Computed values

[PBEsol+U] rubidium iron molybdate (RbFeMo2O8) (P-3m1, no. 164), (10-10) surface plane, t_film = 9.7 Å (remark: doubtful): surface electron affinity = 4.2 eV
[LDA] Zn5S3SeTe (Imm2, no. 44), (100) surface plane, t_film = 3.9 Å: surface electron affinity = 3.4 eV
[HSE06] silicon disulfide (SiS2), (110) film, approx. thickness 14 Å, Te instead of the outermost S: electron affinity = 3.9 eV
[LDA] Pb2SeTe (R-3m, no. 166), (11-20) surface plane, t_film = 9.0 Å: surface electron affinity = 4.1 eV
[HSE06@PBE] wurtzite ZnO (P63mc), (10-10) surface, 8.4 Å film: surface electron affinity = 4.6 eV; vs measured: surface electron affinity = 4.6 eV ((10-10) face)
[PBE] CdZnI4, sheet: electron affinity = 4.0 eV
[HSE06] InAl2AsSb2 (P3m1, no. 156), (11-20) surface plane, t_film = 6.6 Å: surface electron affinity = 4.6 eV
[WC] HfTiSe4 (Pc, no. 7), (010) surface plane, t_film = 12.9 Å: surface electron affinity = 5.2 eV